Calculated properties

At the r²SCAN level, a neutral vacancy on the tungsten sublattice (V$_{\mathrm{W}}$) in W$_{2}$Mo$_{2}$Ir$_{3}$Pt (Pmm2) (32 atoms/cell) shows a density of states within about 0.4 eV of the Fermi level of 0.666 states/eV per atom.
According to r²SCAN, Ta$_{2}$Cr$_{3}$Ge (R$\bar{3}$m) has an interband ε2 (3 eV) of 17 and an interband ε2 (5 eV) of 12.
At the PBEsol+DMFT at 600 K with a fixed double counting, paramagnetic level, Y$_{2}$Co$_{2}$SiC (Immm) shows a paramagnet's gap by DMFT of 0.0 eV, a mass enhancement by DMFT of 1.18, an electronic heat capacity coefficient γ by DMFT, per formula unit of 11.5 mJ/(mol K²), an instantaneous local moment by DMFT of 1.416 μB and a lasting local moment by DMFT of 0.14 μB.
At the GGA-PBEsol level, La$_{2}$C$_{2}$SO (Cm) shows a theoretical band gap of 1.96 eV.
At the HSE level, La2AgCu (Fm-3m) shows a bulk modulus of 51 GPa.
At the r2SCAN+rVV10 level, BaPd$_{2}$Sb (Pmmn) shows a bulk modulus of 57 GPa.
At the r2SCAN with HSE06 band edges level, substitutional nitrogen on the oxygen site (N$_{\mathrm{O}}$) in fergusonite YNbO$_{4}$ (crystallographic site 8f, atomic coordinates (0.25, 0.47, 0.2)) shows a zero phonon line (electron capture at charge 0) of 3.39 eV, a relaxation energy (electron capture at charge 0) of 1.18 eV, a mean phonon energy (electron capture at charge 0) of 57 meV, a lower bound on the Huang Rhys factor (electron capture at charge 0) of 20.6 and an emission peak if radiative (electron capture at charge 0) of 2.21 eV.
According to a hybrid's calculation of manganese's light (HSE06 ΔSCF on r2SCAN+U's structure, scaled to measurement), Ca2Mg2ThGe3O12 (Ibca) has an energy of Mn²⁺'s emission of 1.61 eV.
At the r²SCAN level, Li3Sc2(PO4)3 (P21/c) shows a distance to the next valence band of 0.00 eV.
According to r2SCAN+rVV10, amorphous Nb$_{23.5}$Ga$_{4.5}$Ti$_{2.1}$O$_{69.8}$ (remark: a learned potential made the glass; the cells have voids) has an electronic dielectric constant of 4.49 and a static dielectric constant of 22.8.
At the r²SCAN level, the (11-20) surface of Y2Ni12As7 (P-6) (ending in Ni over YAs (out of Y2As), Ni and NiAs and, on the other side, ending in Y (out of Y2As) over As) shows a mean surface energy of 1.33 J/m² and a mean tensile surface stress averaged over directions of -0.1 N/m.
According to r²SCAN, the (011) surface of LiLa2SbO6 (P21/c) (ending in half a plane of Li over O) has a mean surface energy of 0.94 J/m², a filled surface states above valence top of 0.15 eV, an empty surface states below conduction bottom of 0.36 eV and a mean tensile surface stress averaged over directions of -0.7 N/m.